According to lab measurements, AmN (NaCl type, Fm-3m, 8 atoms per cell) has a volume of the unit cell of 125.4 Å³. According to lab measurements, MnInPd2 (Fm-3m, Z = 4, polycrystal, X-ray diffraction) has a volume of the unit cell of 258.8 Å³. In the laboratory, NbO2 (low-temperature tetragonal, I41/a, 96 atoms per cell, 298 K) shows a volume of the unit cell of 1124 Å³. In the laboratory, In6Ge2PtO9 (Fm-3m, 72 atoms per cell, 293 K, diffraction) shows a volume of the unit cell of 1018 Å³. According to lab measurements, Cs3SbS4 (Pnma, 32 atoms per cell, 298 K, diffraction) has a volume of the unit cell of 1159 Å³. According to lab measurements, H4C5Br3N (C2/m, Z = 4, 133 K, diffraction) has a volume of the unit cell of 826.9 Å³. In the laboratory, LuAgSn (P-62m, 9 atoms per cell, polycrystal, X-ray diffraction) shows a volume of the unit cell of 200.7 Å³. According to lab measurements, Cs2NaErCl6 (Fm-3m, 40 atoms per cell, X-ray powder diffraction) has a volume of the unit cell of 1227 Å³. According to lab measurements, NaYS2 (R-3m, hexagonal axes, 12 atoms per cell, powder, diffraction) has a volume of the unit cell of 271.2 Å³. In the laboratory, NiAsS (cubic, P213, 12 atoms per cell) shows a volume of the unit cell of 183.3 Å³. In the laboratory, Mn2As (tetragonal Cu2Sb-type, P4/nmm, 6 atoms per cell) shows a volume of the unit cell of 89.73 Å³. In the laboratory, Na2Lu2B2TeO10 (P21/c, 34 atoms per cell, 293 K, diffraction) shows a volume of the unit cell of 396.5 Å³. In the laboratory, GdInAu (P-62m, 9 atoms per cell, diffraction) shows a volume of the unit cell of 204.6 Å³. In the laboratory, Zn2TiO4 (cubic, Fd-3m, 56 atoms per cell) shows a volume of the unit cell of 605.9 Å³. In the laboratory, H7C6NO3 (P21/m, Z = 2, 200 K, diffraction) shows a volume of the unit cell of 324.4 Å³. According to lab measurements, TiN (Fm-3m, Z = 4, powder, diffraction database) has a volume of the unit cell of 76.28 Å³. In the laboratory, NbGaCo2 (Fm-3m, Z = 4, diffraction) shows a volume of the unit cell of 210.6 Å³. In the laboratory, WV2O6 (trirutile, P42/mnm, 18 atoms per cell) shows a volume of the unit cell of 189.8 Å³. In the laboratory, Mg2VO4 (spinel, Fd-3m, Z = 8) shows a volume of the unit cell of 589.7 Å³. According to lab measurements, EuS (NaCl type, Fm-3m, 8 atoms per cell) has a volume of the unit cell of 210.6 Å³. In the laboratory, Li3GdB2O6 (P21/c, 48 atoms per cell, diffraction) shows a volume of the unit cell of 504.8 Å³. In the laboratory, Cs2AgBiCl6 (cubic double perovskite, Fm-3m, Z = 4, single crystal, 298 K, single-crystal X-ray diffraction) shows a volume of the unit cell of 1257 Å³. According to lab measurements, BaTiO3 (P4mm, Z = 1, 298 K, diffraction) has a volume of the unit cell of 64.06 Å³. According to lab measurements, CeMo2Si2C (tetragonal CeCr2Si2C-type, P4/mmm, 6 atoms per cell) has a volume of the unit cell of 95.42 Å³. In the laboratory, Mn4Be3Si3SO12 (P-43n, Z = 2, diffraction) shows a volume of the unit cell of 558.7 Å³. In the laboratory, KRb2FeF6 (Fm-3m, 40 atoms per cell, 293 K, diffraction) shows a volume of the unit cell of 697.6 Å³. According to lab measurements, B3Ru7 (P63mc, Z = 2, diffraction) has a volume of the unit cell of 227.4 Å³. In the laboratory, Ba3NaEu3Si6O20 (Ama2, Z = 4, 293 K, diffraction) shows a volume of the unit cell of 1963 Å³. According to lab measurements, LaZn5 (P6/mmm, 6 atoms per cell, 296 K, diffraction) has a volume of the unit cell of 110.1 Å³. In the laboratory, Co2TiSn (L2_1 full Heusler, Fm-3m, 16 atoms per cell) shows a volume of the unit cell of 223.6 Å³. According to lab measurements, EuPd2P2 (ThCr2Si2 type, I4/mmm, Z = 2, X-ray powder diffraction) has a volume of the unit cell of 170.3 Å³. In the laboratory, V3Ge (Pm-3n, 8 atoms per cell, diffraction) shows a volume of the unit cell of 107.9 Å³.